{"compound": "Hf2FePtBi2", "space_group": "I-42d", "method": "HSE06 hybrid DFT", "computed minimum direct energy gap [eV]": 0.71, "computed E_g (with SOC) [eV]": 0.67, "computed lowest direct bandgap including spin-orbit interaction [eV]": 0.67}
{"compound": "Ca3SnCl8", "space_group": "R-3m", "method": "r2SCAN+rVV10", "computed minimum direct energy gap [eV]": 4.06, "computed E_g (with SOC) [eV]": 3.69}
{"compound": "tetragonal CdRbCl₂F", "space_group": "P4/mmm, no. 123", "method": "r2SCAN+rVV10", "computed minimum direct energy gap [eV]": 3.95}
{"compound": "monoclinic Hf₃Rb₄S₁₄", "space_group": "C2/c, no. 15", "method": "HSE06 hybrid DFT", "computed minimum direct energy gap [eV]": 2.87, "computed E_g (with SOC) [eV]": 2.85, "computed lowest direct bandgap including spin-orbit interaction [eV]": 2.87}
{"compound": "Ga4SnSe7", "space_group": "Pc", "method": "HSE06 hybrid DFT", "computed minimum direct energy gap [eV]": 2.72, "computed E_g (with SOC) [eV]": 2.59, "computed lowest direct bandgap including spin-orbit interaction [eV]": 2.62, "observed": "band gap = 2.55 eV (monoclinic, single crystal), band gap = 2.55 eV"}
{"compound": "Ba2CuO3", "space_group": "P42/mmc", "method": "r2SCAN+U", "computed minimum direct energy gap [eV]": 1.59, "computed E_g (with SOC) [eV]": 0.96}
{"compound": "rhombohedral K₂ZrO₆H₆", "space_group": "R3̄, no. 148", "method": "HSE06 hybrid DFT", "computed minimum direct energy gap [eV]": 7.15, "computed E_g (with SOC) [eV]": 7.05}
{"compound": "trigonal MoW₃Te₄Se₄", "space_group": "P3m1, no. 156", "method": "HSE06 hybrid DFT", "computed minimum direct energy gap [eV]": 0.58, "computed E_g (with SOC) [eV]": 0.32, "computed lowest direct bandgap including spin-orbit interaction [eV]": 0.32}
{"compound": "rhombohedral TiY₃Rb₃S₈", "space_group": "R3̄m, no. 166", "method": "HSE06 hybrid DFT", "computed minimum direct energy gap [eV]": 2.26, "computed E_g (with SOC) [eV]": 2.22}
{"compound": "hexagonal Cm(OH)₃", "space_group": "P6₃/m, no. 176", "method": "HSE06 hybrid DFT", "computed minimum direct energy gap [eV]": 5.08, "computed E_g (with SOC) [eV]": 4.29}
{"compound": "monoclinic ZnGeF₄", "space_group": "C2/c, no. 15", "method": "r2SCAN+rVV10", "computed minimum direct energy gap [eV]": 3.73}
{"compound": "cubic HgSrKSb", "space_group": "F4̄3m, no. 216", "method": "r2SCAN+rVV10", "computed minimum direct energy gap [eV]": 1.31, "computed E_g (with SOC) [eV]": 0.86}
{"compound": "tetragonal HgFrCl₂", "space_group": "I4mm, no. 107", "method": "HSE06 hybrid DFT", "computed minimum direct energy gap [eV]": 0.92, "computed E_g (with SOC) [eV]": 0.85, "computed lowest direct bandgap including spin-orbit interaction [eV]": 0.90}
{"compound": "triclinic WBaN₃", "space_group": "P1, no. 1", "method": "HSE06 hybrid DFT", "computed minimum direct energy gap [eV]": 2.17, "computed E_g (with SOC) [eV]": 1.73, "computed lowest direct bandgap including spin-orbit interaction [eV]": 2.17}
{"compound": "monoclinic strontium chromate", "method": "r2SCANh", "computed minimum direct energy gap [eV]": 4.08}
{"compound": "BaV2O2F8", "space_group": "P-1", "method": "r2SCAN+rVV10", "computed minimum direct energy gap [eV]": 3.65}
{"compound": "monoclinic C₁₂H₁₀N₂S₂", "space_group": "P2₁, no. 4", "method": "HSE06 hybrid DFT", "computed minimum direct energy gap [eV]": 3.52, "computed E_g (with SOC) [eV]": 3.52}
{"compound": "Ra2Ba2O(O2)3", "space_group": "P4/nmm", "method": "HSE06 hybrid DFT", "computed minimum direct energy gap [eV]": 3.11, "computed E_g (with SOC) [eV]": 3.04, "ρ [g/cm³]": 6.85, "E_hull (compound itself excluded from the hull) [meV per atom]": 20}
{"compound": "GeVO4", "space_group": "I41/amd", "method": "HSE06 hybrid DFT", "computed minimum direct energy gap [eV]": 2.47}
{"compound": "tetragonal NH₄OCN", "space_group": "P4/nmm, no. 129", "method": "HSE06 hybrid DFT", "computed minimum direct energy gap [eV]": 6.40, "computed E_g (with SOC) [eV]": 6.25}
{"compound": "monoclinic CuAg₃Li₃F₈", "space_group": "C2/m, no. 12", "method": "r2SCAN meta-GGA", "computed minimum direct energy gap [eV]": 1.27}
{"compound": "tetragonal Zr₂Ba₃S₇", "space_group": "I4/mmm, no. 139", "method": "HSE06 hybrid DFT", "computed minimum direct energy gap [eV]": 1.61, "computed E_g (with SOC) [eV]": 1.27, "observed": "Zr2Ba3S7 (P42/mnm): band gap = 1.28 eV (single crystal, 295 K, photoluminescence peak)"}
{"compound": "cubic ZnO (zinc oxide)", "space_group": "F4̄3m, no. 216", "method": "HSE06 hybrid DFT", "computed minimum direct energy gap [eV]": 2.41, "observed": "band gap = 3.27 eV (zinc blende)"}
{"compound": "trigonal Tc₂OsO₈", "space_group": "P3̄m1, no. 164", "method": "HSE06 hybrid DFT", "computed minimum direct energy gap [eV]": 0.57, "computed E_g (with SOC) [eV]": 0.51, "computed lowest direct bandgap including spin-orbit interaction [eV]": 0.51}
{"compound": "tetragonal ZnMgGeO₄", "space_group": "P4₁22, no. 91", "method": "r2SCAN meta-GGA", "computed minimum direct energy gap [eV]": 3.64}
{"compound": "monoclinic Pu₂Sr₃BaN₆", "space_group": "C2/m, no. 12", "method": "HSE06 hybrid DFT", "computed minimum direct energy gap [eV]": 1.53}
{"compound": "tetragonal Al₃ZnCu₂PS₅", "space_group": "P4̄, no. 81", "method": "HSE06 hybrid DFT", "computed minimum direct energy gap [eV]": 2.75}
{"compound": "TmCuTe2", "space_group": "P3m1", "method": "HSE06 hybrid DFT", "remark": "4f levels left out", "computed minimum direct energy gap [eV]": 2.16}
{"compound": "Na2Pb2O3", "space_group": "C2/m", "method": "r2SCAN+rVV10", "computed minimum direct energy gap [eV]": 2.27, "computed E_g (with SOC) [eV]": 1.83}
{"compound": "monoclinic Ga₂Sr₃P₄", "space_group": "C2/c, no. 15", "method": "GW (G0W0 from r2SCAN)", "computed minimum direct energy gap [eV]": 2.14, "Z factor at the valence band edge": 0.76, "CBM quasiparticle weight Z": 0.79, "computed E_g (with SOC) [eV]": 2.04, "computed lowest direct bandgap including spin-orbit interaction [eV]": 2.13}
{"compound": "tetragonal FeMnCuS₄", "space_group": "P4₁22, no. 91", "method": "HSE06 hybrid DFT", "computed minimum direct energy gap [eV]": 0.78}
{"compound": "triclinic PdAgCl₂F₄", "space_group": "P1̄, no. 2", "method": "HSE06 hybrid DFT", "computed minimum direct energy gap [eV]": 1.02}